First-principles data

LaTaNbIr₂ (#119)
functional: r2SCAN meta-GGA
Fermi-level DOS including spin-orbit effects: 0.63 per eV per atom
cohesive energy with SOC: 6.76 eV atom⁻¹

Ba₃Sr₃As₄P₂ (#189)
functional: rSCAN
computed minimum vertical band gap: 0.903 eV

GdY₂N₃ (#164)
functional: r2SCAN meta-GGA
E_hull: 3 meV per atom
E_coh: 6.33 eV atom⁻¹
density: 7.00 g/cm³

C₂₈H₃₂HgO₉ (#5)
functional: DFT-LDA
remark: doubtful: it includes the strain energy of another functional's geometry
formation energy per atom: -0.38 eV atom⁻¹

ZnV₂O₆ (#2), p-type conduction
functional: r2SCAN + spin-orbit coupling
S at carrier concentration 1e+18 cm⁻³ and T = 300 K: 708 μV/K
S at carrier concentration 1e+19 cm⁻³ and T = 300 K: 510 μV/K
S at carrier concentration 1e+20 cm⁻³ and T = 300 K: 315 μV/K
S at carrier concentration 1e+21 cm⁻³ and T = 300 K: 139 μV/K

CoPt3Si8 (Pm-3m)
functional: vdW-DF2
computed energy gap: 0.00 eV

sperrylite (PtAs₂), p-type conduction
functional: HSE06 + spin-orbit coupling
maximum PF/τ at 300 K: 26 ×10¹⁰ W/(m K² s)
maximum PF/τ at 600 K: 76 ×10¹⁰ W/(m K² s)
maximum PF/τ at 900 K: 130 ×10¹⁰ W/(m K² s)

FePtCu (#44)
functional: r2SCAN meta-GGA
slope of ln(magnetic moment) vs. ln(volume): 0.35
bulk modulus of elasticity: 198 GPa

LiFe(SeO₄)₂ (#12)
functional: HSE06 hybrid DFT
computed energy gap: 3.50 eV

CuGeO₃ (#12)
functional: r2SCAN+U+rVV10
atomic volume: 11.2 A^3/atom
experiment: CuGeO3 (Pmma): volume = 11.95 Å³/atom (diffraction)

lithium niobate-type ZnGeO₃, substitutional Sb impurity at the Ge site
functional: DD-RSH-CAM
charge-state transition level (+/0) referenced to the VBM: 4.95 eV
charge-state transition level (+/0) under the CBM: 0.01 eV

K2CeAcSe4 (P2/m)
functional: r2SCAN+rVV10
magnetic moment per atom: 0.00 μB per atom

MAX-phase Ti₂GaC, at a temperature of 600 K
functional: r2SCAN meta-GGA
remark: metallic, and in good metals electrons carry most of the heat; by r2SCAN, their part is 50 W/(m K) at 300 K; the lattice part leaves out scattering by electrons, so may be too high
κL: 7.5 W/m·K
isotopically pure lattice thermal conductivity: 7.6 W/m·K
κL at 100 nm grain size: 4.8 W/m·K
phonon thermal diffusivity: 2.6 mm²/s
constant-volume volumetric heat capacity ρc_v: 2.85 MJ/(m³ K)
heat-capacity-weighted mean anharmonic linewidth relative to frequency (%): 2.6

BiMoSbSe5 (P21/c)
functional: r2SCAN+rVV10
magnetic moment per atom: 0.00 μB per atom

Bi₂O₂(C₄O₄) (#12)
functional: rev-vdW-DF2
atomic volume: 14.1 A^3/atom

RbZnRhF₆ (#74)
functional: r2SCAN meta-GGA
E_hull: 0.0 meV per atom
E_coh: 3.83 eV atom⁻¹
density: 4.40 g/cm³

LiNiPO4 (Cmcm)
functional: r2SCAN+U
E_hull: 0.0 meV per atom
density: 3.99 g/cm³

LiLa2AuO2TeS (Pm), 2 + 2 superlattice
functional: MACE-MPA-0+D3(BJ) (machine-learned potential)
G_VRH: 30.28 GPa
Hill Young's modulus EH: 79.33 GPa
Voigt-Reuss-Hill Poisson ratio ν_VRH: 0.310
longitudinal acoustic velocity (polycrystalline average): 3.872 km s⁻¹
aggregate shear-wave velocity VS: 2.032 km s⁻¹
θD from the mean sound velocity: 253.3 K

Cu₂Mg₂(PO₄)₂(OH)₂·5H₂O (#15)
functional: r2SCAN+rVV10
second-order elastic constant C11: 108 GPa
second-order elastic constant C12: 48.7 GPa
second-order elastic constant C13: 41.0 GPa
second-order elastic constant C22: 117 GPa
second-order elastic constant C23: 61.9 GPa
second-order elastic constant C33: 141 GPa

HfTiS₂Se₂ (#164), (0001) in-plane biaxial strain of -0.5%
functional: MN15-L
electronic DOS in a window of about ±0.2 eV centered on the Fermi energy: 0.178 states/eV per atom

C₈H₆Br₂Cu₂N₄ (#14)
functional: r2SCAN+rVV10
copper 3d occupation number per atom: 9.6
copper 3d band centre (filled states only, valence band top at zero): -1.07 eV
carbon 2p occupation number per atom: 2.4
carbon 2p band centre (filled states only, valence band top at zero): -6.29 eV
nitrogen 2p occupation number per atom: 3.0
nitrogen 2p band centre (filled states only, valence band top at zero): -5.88 eV

Li2TaNbO6 (R3), Nb on Ta's site
functional: r2SCAN with HSE06 band edges
remark: further charges may be stable
FWHM at 300 K of the luminescence from electron capture by a centre of charge +3: 0.81 eV

Rh₂SnSi (#14)
functional: r2SCAN meta-GGA
nearest-neighbour Rh–Si distance: 2.39 Å
nearest-neighbour Rh–Sn distance: 2.68 Å

LiCoPdF6 (P42nm)
functional: r2SCAN+U
energy offset ΔE to the next same-spin valence band: 0.00 eV

Zr₂B (#166)
functional: r2SCAN, with independent particles
extinction coefficient k of the film at 193 nm: 2.03
film n at 193 nm: 1.35
film thickness required to reach an optical density of 3 at 193 nm: 54 nm

AsSeBr (#156)
functional: DFT-LDA
computed energy gap: 0.94 eV

MgMnF₄ (#15)
functional: HSE06 hybrid DFT
computed minimum direct energy gap: 5.65 eV

Sc₆In₅Ga (#65)
functional: r2SCAN meta-GGA
Vzz at the Ga nucleus: -8.27 ×10²¹ V/m²
quadrupole asymmetry parameter for gallium: 0.02
abs(CQ) for Ga: 34.2 MHz
highest pure quadrupole resonance frequency of gallium: 17.1 MHz

TiTaB2 (P21/m), (001) surface
functional: r2SCAN meta-GGA
work function: 3.50 eV

orthorhombic La₂Ti₂O₇ (#36)
functional: r2SCAN meta-GGA
highest longitudinal-optic (LO) polar mode frequency: 833 cm-1

Mg₂Ga (#62)
functional: r2SCAN+rVV10
remark: doubtful: it includes the strain energy of another functional's geometry
structural energy difference relative to the P-62c form: 6.73 meV per atom

Hf₃TiO₈ (#12), (001) in-plane biaxial strain of -1.6%
functional: r2SCAN+D3(BJ)
ε(0): 50.2